Values from experiment

composition	volume of the unit cell (lab-measured)
In2NiS4 (alloy, Fd-3m, Z = 8)	1159 Å³, or 20.70 Å³ per atom
BP (zincblende, F-43m, Z = 4, 77 K)	93.42 Å³, or 11.68 Å³ per atom
Ni9Bi2S8 (bismutohauchecornite, P4/mmm, Z = 1)	287.9 Å³, or 15.15 Å³ per atom
AgPO3 (P21/c, 20 atoms per cell, diffraction)	262.2 Å³, or 13.11 Å³ per atom
BaI2 (Pnma, Z = 4, diffraction)	506.1 Å³, or 42.18 Å³ per atom
CoHC5O4 (C2/m, Z = 4, 150 K, diffraction)	440 Å³, or 10.00 Å³ per atom
Mn2VAl (L2_1, Fm-3m, 16 atoms per cell)	205.1 Å³, or 12.82 Å³ per atom
Sr2FeMoO6 (tetragonal, I4/m, Z = 2)	245.4 Å³, or 12.27 Å³ per atom
CdGeO3 (C2/c, 40 atoms per cell, diffraction)	519.3 Å³, or 12.98 Å³ per atom
CrBe2 (C14, P63/mmc, Z = 4)	109.4 Å³, or 9.12 Å³ per atom
Ba3Lu2O5Cl2 (I4/mmm, 24 atoms per cell, single crystal, 200 K, single-crystal X-ray diffraction)	461.3 Å³, or 19.22 Å³ per atom
GdCuIn (P-62m, Z = 3)	192.7 Å³, or 21.42 Å³ per atom